Reported measurements

[experimental] SiO2 (C2/c, powder, 298 K): Molar volume of SiO2 as alpha-cristobalite (P41212) at 25 C, against 20.641 cm3/mol as coesite (C2/c) at 25 C in the same table: changing coesite to cristobalite expands the crystal by 24.7%: value = 25.739 cm3/mol
[experimental] Pd (Fm-3m): Partial molar volume of Nb at infinite dilution in fcc Pd, per mole of Nb; it is above pure Pd's molar volume of 8.844 cm3/mol, so adding Nb expands the lattice: value = 9.72 cm3/mol